First-principles data

r2SCAN gives ScZrAu2Zn2 (P-3m1, No. 164) a volume of 18 Å³/atom. PBEsol gives ZnPbP2 (I-42d) (+3% biaxial strain in the (001) plane) a volume of 24 Å³/atom. rev-vdW-DF2 gives GeP (R3m, No. 160) a volume of 22 Å³/atom. When GeP (C2/m) is measured, the volume is 20.75 Å³/atom (90 K, diffraction). r2SCAN+D3(BJ) predicts that MgSnCl6 (R-3, No. 148) has a volume of 23 Å³/atom. r2SCAN+U+rVV10 predicts that LaFeSnO5 (P21/c) has a volume of 15 Å³/atom. AM05 predicts that MgYZn2Pb (I-4m2, No. 119) has a volume of 21 Å³/atom. r2SCAN predicts that Cs2BaSrSb2 (Pmma, No. 51) (2/2 superlattice) has a volume of 51 Å³/atom. r2SCAN+rVV10 predicts that a randomly substituted solid solution of SnS1−xSex (x = 0.625) (Pnma, No. 62) has a volume of 26 Å³/atom.